Simulation summary

Ag2ZnNiF6 (No. 2) by r2SCAN+U => n-type DOS effective mass 0.45 m_0, CB effective density of states at room temperature 7.6e+18 per cm³, separation between the lowest conduction band and the next one of the same spin 1.96 eV, hole effective mass 9.5 m_0, valence-band density-of-states effective mass 17 m_0, VB effective density of states at room temperature 1.8e+21 per cm³
BaFeCd2H8 (No. 164) by r2SCAN => mean net atomic charge of Ba from Bader analysis 1.48 e, mean net atomic charge of Fe from Bader analysis 0.37 e, mean net atomic charge of Cd from Bader analysis 0.85 e, mean net atomic charge of H from Bader analysis -0.45 e
V3B4(110) deposited on ScVO4(100) by r2SCAN+rVV10 with HSE06 band edges (remark: this method failed a lab check: a barrier's change between two metals on one substrate) => electron Schottky barrier 0.43 eV, hole Schottky barrier 3.71 eV
NbVO5 (No. 9), [010] axis strained uniaxially by +1% by r2SCAN => maximum first-shell O–neighbour separation r_max 2.165 angstrom, mean lateral strain ε_lat -0.264 %
BaAg2SiS4 (I-42m) by r2SCAN+rVV10 => density 4.68 g/cc, E_hull (compound itself excluded from the hull) -25 meV per atom, cohesive energy per atom 4.28 eV per atom
Sc2GeO5 (No. 15) by AM05 (remark: doubtful) => direction-averaged hole mass mh (harmonic mean) 2.768 m_0
MnSb4S7 (No. 12) by r2SCAN+rVV10 => Mn–S nearest-neighbor distance 2.46 angstrom, Sb–S nearest-neighbor distance 2.49 angstrom
Ca3Al2Sn3 (No. 62) by r2SCAN => formation energy -0.57 eV per atom
Al3O3N (No. 166), Mg(Al) defect, Wyckoff position 3a (0, 0, 0) by r2SCAN with HSE06 band edges (remark: further charges may be stable) => E(0/−) - E_VBM 1.31 eV, E_CBM - E(0/−) 4.54 eV
Co5Ag3 (No. 65) by LDA => mean atomic volume 12.4 A^3/atom
Zr3NiIr2ZnIn2 (No. 38) by r2SCAN => worst-axis resistivity scaling figure of merit ρ0 × λ 45.8 ×10⁻¹⁶ Ω m²
PbSnTe2 (No. 123) by r2SCAN+rVV10 => bulk modulus K 46 GPa
Ti2N(110)/La2SiO5(100) interface by r2SCAN+rVV10 (remark: this method failed a lab check: work of separation) => interfacial work of separation 1.55 J/m²
Cu6GaGe (No. 25) by r2SCAN => gallium electric field gradient (Vzz) 0.80 ×10²¹ V/m², quadrupole asymmetry parameter for gallium 0.44, unsigned quadrupole coupling constant (QCC) of Ga 3.31 MHz, highest-frequency Ga NQR line 1.71 MHz, germanium electric field gradient (Vzz) -1.96 ×10²¹ V/m², quadrupole asymmetry parameter for germanium 0.49
Cu3Nb2O8 (P-1) by r2SCAN+U => Nb–O nearest-neighbor distance 1.80 angstrom, Cu–O nearest-neighbor distance 1.90 angstrom
Zn2NI (No. 62) by GW (G₀W₀@r2SCAN) => computed direct gap Eg^dir 3.38 eV, renormalisation factor Z at the valence-band maximum 0.78, quasiparticle weight at the conduction band minimum 0.80, computed Eg (with SOC) 3.18 eV, computed minimum direct band gap with spin-orbit coupling 3.26 eV
Nb5TaC3N3 (P3m1) by SCAN => electronic DOS in a window of about ±0.4 eV centered on the Fermi energy 0.494 states/eV per atom
K3Ce2HfSe6 (C2/m) by r2SCAN+rVV10 => largest on-site spin moment (sphere-integrated) 1.10 μB
Sc4SnTe3 (I4/mmm) by r2SCAN+rVV10 => modulus of rigidity (G) 39.9 GPa, E-modulus 100 GPa, Poisson coefficient 0.26, density 5.61 g/cc, hydrostatic bulk modulus 68.2 GPa, elastic anisotropy (universal index) 1.3
LuMg2 Laves phase by r2SCAN => mean net atomic charge of Lu from Bader analysis 0.80 e
Ti2Mn2Rh2GeSi (P-4m2) by r2SCAN => Pugh ratio (K/G) 1.85, longitudinal acoustic velocity 6.92 km s⁻¹, shear-wave speed cs 3.88 km s⁻¹, vm 4.32 km s⁻¹, ΘD 549 K, κL,min 1.5 W/m·K
Y2O3 (No. 167), temperature: 300 by r2SCAN => κL along c at room temperature (r2SCAN-BTE) 12.60 W/m·K; vs measured: Y2O3 (Ia-3): thermal conductivity 12.8 W/(m K) (295 K)
RbCe2O4 (No. 63) by HSE06 => max abs(m) in Ce atomic spheres 0.46 μB
orthorhombic YFeO3 (Pnma), at 300 K by r2SCAN+U => upper cut-off frequency enclosing 50% of the integrated spectral thermal conductivity κ(ω) 72 cm^-1, upper cut-off frequency enclosing 90% of the integrated spectral thermal conductivity κ(ω) 253 cm^-1